Crystal & Symmetry & System & Method & Remark & Result & expt. \\
\hline
half-Heusler LiAlGe & - & - & PBEsol & - & volume 18 Å³/atom & volume = 17.81 Å³/atom (293 K, diffraction) \\
Ba2ZnSnS5 & Cmc21 & - & r2SCAN+rVV10 & - & electron mass (along a) 0.27 m_e; electron mass (along b) 0.35 m_e; electron mass (along c) 0.49 m_e & - \\
monoclinic NaGeRuO₅(001) & C2/c & - & r²SCAN & may be polar & surface energy 1.2 J/m2 & - \\
tetragonal NaAgFeF₆ & P4₂nm & - & r2SCAN+U & - & electron density of states mass 1.9 m_e; effective density of conduction states at 300 K 6.8e+19 per cm³; distance to the next conduction band of its spin 0.00 eV; distance to the conduction bottom of the other spin 2.43 eV; hole mass 7.5 m_e; hole density of states mass 12 m_e & - \\
hexagonal NaBaPtH₃ & P6₃/mmc & - & HSE06 & - & calculated least direct gap 2.48 eV; calculated band gap with spin-orbit coupling 1.82 eV; calculated least direct gap with spin-orbit coupling 2.36 eV & - \\
cubic perovskite BaNbO3 & Pm-3m & at 15 GPa & LDA & - & Poisson's ratio (Hill average) 0.311; longitudinal speed of sound in a polycrystal 7.562 km/s; transverse speed of sound in a polycrystal 3.962 km/s; elastic Debye temperature 566.4 K & - \\
monoclinic Ra₃NpO₆ & C2/m & - & r2SCAN+U & - & sizes of spin moments (with spin-orbit coupling, Np) 0.99 μB & - \\
orthorhombic Fr₂B₂S₅ & Cmcm & - & HSE06 & - & calculated band gap 3.5 eV & - \\